| formula | space group | system | theory | remark | result | experiment |
|---|---|---|---|---|---|---|
| La5PtTe4 | I4/mmm | - | r²SCAN+rVV10 | - | convex hull distance ΔE_hull 45 meV/atom; energy of cohesion 5.41 eV atom⁻¹; D(E_F) 0.75 per eV per atom; bare Sommerfeld coefficient 17.6 mJ/(mol K²); D_calc 7.13 g/cm³; heat of formation with spin-orbit effects included -1.668 eV atom⁻¹ | - |
| Mn4GeSe8 | F-43m | - | DFT-r2SCAN | - | vibrational entropy at 50 K 66 J/(mol K); vibrational entropy at 100 K 188 J/(mol K); vibrational entropy at 200 K 372 J/(mol K); vibrational entropy at 298 K 493 J/(mol K); vibrational entropy at 600 K 714 J/(mol K); vibrational entropy at 1000 K 879 J/(mol K) | - |
| Cu3ZnFe4O12 | Im-3 | - | r²SCAN+U | - | convex hull distance ΔE_hull 156 meV/atom; D(E_F) 0.08 per eV per atom; bare Sommerfeld coefficient 3.8 mJ/(mol K²); D_calc 5.71 g/cm³ | - |
| TaNiB2 | Pnma | - | DFT-r2SCAN | - | convex hull distance ΔE_hull 0.0 meV/atom; energy of cohesion 6.92 eV atom⁻¹; D(E_F) 0.21 per eV per atom; bare Sommerfeld coefficient 1.92 mJ/(mol K²); D_calc 11.46 g/cm³; heat of formation with spin-orbit effects included -0.671 eV atom⁻¹ | TaNiB2 (phase not stated): density = 10.1 g/cm³ |
| Y3Co5B2 | P4/mbm | - | DFT-r2SCAN | - | convex hull distance ΔE_hull 134 meV/atom; energy of cohesion 5.04 eV atom⁻¹; D(E_F) 0.42 per eV per atom; bare Sommerfeld coefficient 9.9 mJ/(mol K²); D_calc 6.93 g/cm³ | - |
| amorphous Si oxynitride with 49% N | - | - | r²SCAN+rVV10 | a learned potential made the glass | vibrational entropy (300 K) 1.37 k_B per atom; zero-point vibrational energy (ZPVE) 109 meV/atom | - |
| HfZrN2 | P4/mmm | - | DFT-r2SCAN | - | convex hull distance ΔE_hull 64 meV/atom; energy of cohesion 7.31 eV atom⁻¹; D(E_F) 0.31 per eV per atom; bare Sommerfeld coefficient 2.96 mJ/(mol K²); D_calc 10.46 g/cm³; heat of formation with spin-orbit effects included -1.903 eV atom⁻¹ | - |
| La8Te | P-62m | - | DFT-r2SCAN | - | convex hull distance ΔE_hull 43 meV/atom; energy of cohesion 4.11 eV atom⁻¹; D(E_F) 1.34 per eV per atom; bare Sommerfeld coefficient 28.44 mJ/(mol K²); D_calc 6.19 g/cm³; heat of formation with spin-orbit effects included -0.363 eV atom⁻¹ | - |
| RbTl4F12 | Im-3m | - | DFT-r2SCAN | - | convex hull distance ΔE_hull 67 meV/atom; energy of cohesion 3.25 eV atom⁻¹; D(E_F) 0.07 per eV per atom; bare Sommerfeld coefficient 2.5 mJ/(mol K²); D_calc 5.51 g/cm³; heat of formation with spin-orbit effects included -2.061 eV atom⁻¹ | - |
| Y2PtSe | R-3m | - | DFT-r2SCAN | - | convex hull distance ΔE_hull 65 meV/atom; energy of cohesion 5.76 eV atom⁻¹; D(E_F) 0.71 per eV per atom; bare Sommerfeld coefficient 6.68 mJ/(mol K²); D_calc 7.65 g/cm³; heat of formation with spin-orbit effects included -1.637 eV atom⁻¹ | - |
| Ba3In4 | Immm | - | DFT-r2SCAN | - | convex hull distance ΔE_hull 29 meV/atom; energy of cohesion 2.83 eV atom⁻¹; D(E_F) 0.13 per eV per atom; bare Sommerfeld coefficient 2.17 mJ/(mol K²); D_calc 5.26 g/cm³ | - |
| L12 MgPt3 | - | - | DFT-r2SCAN | - | convex hull distance ΔE_hull 0.0 meV/atom; energy of cohesion 5.31 eV atom⁻¹; D(E_F) 0.94 per eV per atom; bare Sommerfeld coefficient 8.88 mJ/(mol K²); D_calc 16.7 g/cm³; heat of formation with spin-orbit effects included -0.595 eV atom⁻¹ | formation enthalpy = -178 kJ/mol (powder, 298 K, solution calorimetry in tin) |
| Ba2Mn2Rh2As3P | C2 | P = 4.5 GPa | PBEsol+DMFT | - | electronic specific heat coefficient 22.43 mJ/(mol K²) | - |
| Co2Ni2GeSi | P4mm | - | PBEsol+DMFT | - | electronic specific heat coefficient 24.072 mJ/(mol K²) | - |
| CaMgBi3 | Pbcm | - | r²SCAN+rVV10 | - | convex hull distance ΔE_hull 109 meV/atom; energy of cohesion 2.77 eV atom⁻¹; D(E_F) 0.48 per eV per atom; bare Sommerfeld coefficient 5.65 mJ/(mol K²); D_calc 7.87 g/cm³; heat of formation with spin-orbit effects included -0.421 eV atom⁻¹ | - |
| Cr2CAs | R-3m | - | DFT-r2SCAN | - | convex hull distance ΔE_hull 112 meV/atom; energy of cohesion 4.46 eV atom⁻¹; D(E_F) 0.29 per eV per atom; bare Sommerfeld coefficient 2.76 mJ/(mol K²); D_calc 6.57 g/cm³ | - |
| Ca2Zn7In | P-4m2 | - | DFT-r2SCAN | - | convex hull distance ΔE_hull 48 meV/atom; energy of cohesion 1.96 eV atom⁻¹; D(E_F) 0.42 per eV per atom; bare Sommerfeld coefficient 9.8 mJ/(mol K²); D_calc 5.56 g/cm³ | - |
| SrZr(BO3)2 | R-3 | - | DFT-r2SCAN | - | heat capacity at constant volume (50 K) 28 J/(mol K); heat capacity at constant volume (100 K) 72 J/(mol K); heat capacity at constant volume (200 K) 129 J/(mol K); heat capacity at constant volume (298 K) 162 J/(mol K); heat capacity at constant volume (600 K) 213 J/(mol K); heat capacity at constant volume (1000 K) 234 J/(mol K) | - |
| CaVRu2 | P4/mmm | - | DFT-r2SCAN | - | convex hull distance ΔE_hull 157 meV/atom; energy of cohesion 4.87 eV atom⁻¹; D(E_F) 0.52 per eV per atom; bare Sommerfeld coefficient 4.88 mJ/(mol K²); D_calc 7.50 g/cm³ | - |
| NiRhTe | F-43m | - | PBEsol+DMFT | - | electronic specific heat coefficient 10.494 mJ/(mol K²) | - |
| BaAl2P2 | P21/c | - | DFT-r2SCAN | - | vibrational entropy at 50 K 15.5 J/(mol K); vibrational entropy at 100 K 45.5 J/(mol K); vibrational entropy at 200 K 100.5 J/(mol K); vibrational entropy at 298 K 142.5 J/(mol K); vibrational entropy at 600 K 224.0 J/(mol K); vibrational entropy at 1000 K 286.5 J/(mol K) | - |
| Tl2Nb3TeS6 | P-62m | - | DFT-r2SCAN | - | convex hull distance ΔE_hull 53 meV/atom; energy of cohesion 4.63 eV atom⁻¹; D(E_F) 0.41 per eV per atom; bare Sommerfeld coefficient 11.5 mJ/(mol K²); D_calc 6.18 g/cm³; heat of formation with spin-orbit effects included -0.992 eV atom⁻¹ | - |
| Ta4Co4Si7 | I4/mmm | - | DFT-r2SCAN | - | convex hull distance ΔE_hull 0.0 meV/atom; energy of cohesion 6.14 eV atom⁻¹; D(E_F) 0.43 per eV per atom; bare Sommerfeld coefficient 15.2 mJ/(mol K²); D_calc 10.04 g/cm³; heat of formation with spin-orbit effects included -0.582 eV atom⁻¹ | - |
| NaMo3S3 | P63/m | - | DFT-r2SCAN | - | convex hull distance ΔE_hull 10 meV/atom; energy of cohesion 4.69 eV atom⁻¹; D(E_F) 0.008 per eV per atom; bare Sommerfeld coefficient 0.133 mJ/(mol K²); D_calc 4.96 g/cm³ | - |